Calculated properties

| crystal | space group | system | expt. | theory | net magnetic moment [μB/atom] |
|---|---|---|---|---|---|
| monoclinic K2Li2PuO4 | C2/m, #12 | - | - | r2SCAN+U | 0.0 |
| monoclinic SrMn7N10 | Pc, #7 | - | - | r2SCAN | 0.0 |
| LiScUS4 | Imma | - | - | r2SCAN | 0.3 |
| orthorhombic Rb4Np3PuO12 | Fmmm, #69 | - | - | r2SCAN | 0.0 |
| CrTi6S12 | C2/m | - | - | r2SCAN | 0.0 |
| Rb3MoF8 | Cmc21 | - | - | r2SCAN+U | 0.1 |
| monoclinic Rb3Sr2US6 | C2/m, #12 | - | - | r2SCAN+rVV10 | 0.1 |
| rhombohedral CrBr3 | R-3, #148 | - | saturation moment per atom 0.7725 μB (SQUID magnetometry) | r2SCAN+U+rVV10 | 0.8 |
| scheelite-type NaIO4 | I41/a | - | - | HSE06 | 0.0 |
| triclinic Fe21Ga7O40 | P1, #1 | - | - | r2SCAN | 0.9 |
| cubic La12Co6Au | Im-3, #204 | - | - | r2SCAN | 0.0 |
| alpha-Fe2O3 | R-3c | +2.25% shear strain between [11-20] and [0001] | unstrained Fe2O3 (α (hematite), R-3c): saturation moment per atom 0.002 μB (in a saturating field, along perpendicular to [111], weak ferromagnetic moment of canted antiferromagnet) | MS-B86bl | 2.0 |
| AmI3 | Cmcm | - | - | r2SCAN+rVV10 | 1.5 |
| orthorhombic Nb2NiB2 | Cmmm, #65 | - | - | r2SCAN | 0.0 |
| monoclinic LiY2OsO6 | P21/c, #14 | - | - | r2SCAN | 0.0 |
| chalcopyrite LiGaTe2 | - | - | - | HSE06+D3 | 0.0 |